Calculated properties

| Formula | Symmetry | System | Method | Result | experimental value |
|---|---|---|---|---|---|
| CsLa(SO4)2 | P21/c | - | HSE06 | calculated least direct gap 7.62 eV; calculated band gap with spin-orbit coupling 7.53 eV | - |
| C10H10N2NiS8 | P21/c | - | HSE06 | calculated least direct gap 0.62 eV; calculated band gap with spin-orbit coupling 0.28 eV | - |
| Ce2SCl4 | C2/c | - | HSE06 | calculated least direct gap 4.12 eV | - |
| SrB6 | Pm-3m | on the r2SCAN structure | HSE06 with spin-orbit coupling | calculated least direct gap 0.41 eV | band gap = 1.15 eV (cubic hexaboride, single crystal, ARPES) |
| Na2CaCdAs2 | Pmc21 | - | HSE06 | calculated least direct gap 0.87 eV; calculated band gap with spin-orbit coupling 0.79 eV | - |
| Ba2InUS6 | P21/c | - | HSE06 | calculated least direct gap 2.31 eV | - |
| Zn3BeTe4 | P-43m | - | HSE06 | calculated least direct gap 2.73 eV; calculated band gap with spin-orbit coupling 2.42 eV | - |
| Sc6WO12 | R-3 | - | HSE06 | calculated least direct gap 4.49 eV; calculated band gap with spin-orbit coupling 4.39 eV | - |
| Cd2ZnO3 | Imm2 | - | HSE06+D3 | calculated least direct gap 1.28 eV; calculated band gap with spin-orbit coupling 1.27 eV; density 6.53 g/cm³; energy above competing phases 83 meV/atom | - |
| wurtzite BP | P63mc | - | HSE06 | calculated least direct gap 3.62 eV | BP (F-43m): smallest direct gap = 4.25 eV (film, photo- and electroreflectance) |
| RbGeBr3 | R3c | - | HSE06+D3 | calculated least direct gap 1.54 eV; calculated band gap with spin-orbit coupling 1.41 eV; density 4.03 g/cm³; energy above competing phases 13 meV/atom | RbGeBr3 (perovskite): band gap = 2.74 eV |
| Cs2Cu3CoF10 | P-1 | - | HSE06 | calculated least direct gap 4.30 eV | - |
| Ag2CdSiTe2S2 | C2 | - | HSE06 | calculated least direct gap 1.69 eV | - |
| Cs2EuBr2Cl2 | I4/mmm | - | HSE06 | calculated least direct gap 3.01 eV | - |
| KNaPb2As2 | P3m1 | - | r2SCAN+rVV10 | calculated least direct gap 0.70 eV; calculated band gap with spin-orbit coupling 0.28 eV | - |
| Rb2ThF6 | P-62m | - | HSE06 | calculated least direct gap 8.79 eV; calculated band gap with spin-orbit coupling 8.62 eV; calculated least direct gap with spin-orbit coupling 8.73 eV | - |